| crystal | symmetry | case | theory | result | expt. |
|---|---|---|---|---|---|
| orthorhombic Sr$_4$PtAg$_3$ | Pmm2, no. 25 | - | DFT (r2SCAN) | real permittivity ε′ at 633 nm -4.7; imaginary part of the dielectric function at 633 nm 11 | - |
| MgZnMn4S8 | I-4m2 | - | DFT (r2SCAN) | average atomic basin volume of magnesium from Bader analysis 6.2 Å^3; average atomic basin volume of zinc from Bader analysis 13.8 Å^3; average atomic basin volume of manganese from Bader analysis 10.0 Å^3; average atomic basin volume of sulfur from Bader analysis 25.4 Å^3 | - |
| hexagonal ZnSe (zinc selenide) | P6$_3$/mmc, no. 194 | - | DFT (PBEsol) | DOS within ~0.2 eV of E$_F$ 0.159 states/eV per atom; ⟨v$_F$⟩ 3.525 10⁵ m/s; G$_{Hill}$ 11.71 GPa; Young's modulus (Voigt–Reuss–Hill average) 33.54 GPa; C$_{11}$ 110.2 GPa; C$_{12}$ 73.77 GPa | ZnSe (F-43m): shear modulus = 28.9 GPa (polycrystal, ultrasonic pulse-echo overlap), Young's modulus = 70 GPa (polycrystal, CVD) |
| tetragonal Cu$_4$SiPS$_4$ | I$\bar{4}$, no. 82 | - | DFT (r2SCAN) | heat of formation -0.35 eV per atom | - |
| cubic AlN (aluminum nitride) | Fm$\bar{3}$m, no. 225 | holes | r2SCAN + spin-orbit coupling | maximum S²σ/τ at 300 K 23 ×10¹⁰ W/(m K² s); maximum S²σ/τ at 600 K 63 ×10¹⁰ W/(m K² s); maximum S²σ/τ at 900 K 100 ×10¹⁰ W/(m K² s) | - |
| monoclinic ordered RbI$_{1.5}$Br$_{0.5}$ | C2/m, no. 12 | - | DD-RSH-CAM | calculated minimum direct band gap 4.396 eV | - |
| monoclinic Ba$_6$Au$_3$Ge | P2$_1$/m, no. 11 | - | DFT (r2SCAN) | DOS at E$_F$ with SOC 0.69 per eV per atom | - |
| rhombohedral Ba$_3$Fe(BO$_3$)$_3$ | R$\bar{3}$, no. 148 | - | r2SCAN+U | magnetic transition temperature (MFA) 34 K; Curie–Weiss temperature -34 K | - |